Simulation summary

formula & symmetry & case & lab value & functional & remark & result \\
\hline
α-Mg$_3$Sb$_2$ & - & +1% strain applied along the [0001] axis & Mg3Sb2 (P-3m1): thermal conductivity 1.4 W/(m K) (300 K, lattice part, p-type, approximate); unstrained Mg3Sb2 (P-3m1): thermal conductivity 1.55 W/(m K) (single crystal, in the basal plane, steady state below 300 K) & PBEsol & - & lowest optical phonon at the zone centre (negative if imaginary) 74.75 cm⁻¹; mean lattice thermal conductivity at 300 K 1.636 W/(m K); lattice thermal conductivity across the c axis at 300 K 1.527 W/(m K); mean lattice thermal conductivity at 300 K with a single isotope of each element 1.644 W/(m K) \\
CdZnSe$_2$ & P3m1 & (0001) in-plane biaxial strain of -3.6% & unstrained CdZnSe2 (alloy, F-43m): band gap 2.1 eV (experimental value quoted from Adachi's 2009 compilation) & HSE06 & - & theoretical band gap 1.34 eV \\
CsAu$_3$S$_2$ & P$\bar{3}$m1 & at 300 kelvin & - & r²SCAN+rVV10 & - & lattice thermal conductivity 0.66 W/(m K); isotopically pure lattice thermal conductivity 0.66 W/(m K); lattice thermal conductivity in 100 nm grains 0.59 W/(m K); lattice thermal diffusivity 0.47 mm²/s; isochoric heat capacity 1.40 MJ/(m³ K); heat capacity weighted anharmonic linewidth percent of frequency 3.0 \\
TlCuPaSe3 & Cmcm & - & - & r²SCAN+rVV10 & - & electron density of states mass 6.8 m_e; effective density of conduction states at 300 K 4.4e+20 per cm³; distance to the next conduction band of its spin 0.00 eV; hole mass 49 m_e; hole density of states mass 24 m_e; effective density of valence states at 300 K 3e+21 per cm³ \\
KTl2RuBr8 & P2/m & - & - & r²SCAN+rVV10 & - & wavelength (dip in reflectance) 430 nm; reflectance (dip in reflectance) 13 % \\
PdSe$_2$ & P2$_1$/c & (001) in-plane biaxial strain of -2% & - & optB88-vdW & - & lowest optical phonon at the zone centre (negative if imaginary) 68.89 cm⁻¹ \\
KBOF$_2$ & P2$_1$/c & O-on-F antisite (OF), reduced coordinates (0.42, 0.17, 0.68), position 4e & - & r²SCAN with HSE06 band edges & further charges may be stable & emission width at 300 K (electron capture at charge 0) 0.97 eV \\
ScAlSi & Cmcm & - & - & r²SCAN & - & absorption of a small sphere in water (400 to 700 nm) 12 μm²/μm³; absorption of a small sphere in water (700 to 1350 nm) 4.2 μm²/μm³ \\
Ti3NbAl2 & P4/mmm & - & - & PBEsol+DMFT & - & largest lasting moment of a d shell in the paramagnet 0.250 μB; largest instantaneous moment of a d shell 1.748 μB; mass enhancement of the quasiparticles 1.183 \\
MgLaAgSi2 & I-4m2 & neutral Ag vacancy, 25-atom cell, from the pure elements & - & r²SCAN & - & formation energy 1.12 eV \\
CoAlO3 & C2/m & - & - & r²SCAN & - & shear modulus 103 GPa; Young's modulus 264 GPa \\
SrIrAgGe & P4/nmm & - & - & r²SCAN & - & shear modulus 22.8 GPa; Young's modulus 60.9 GPa; Poisson ratio 0.33; density 8.34 g/cm³; hydrostatic bulk modulus 57.6 GPa; universal anisotropy index 4.5 \\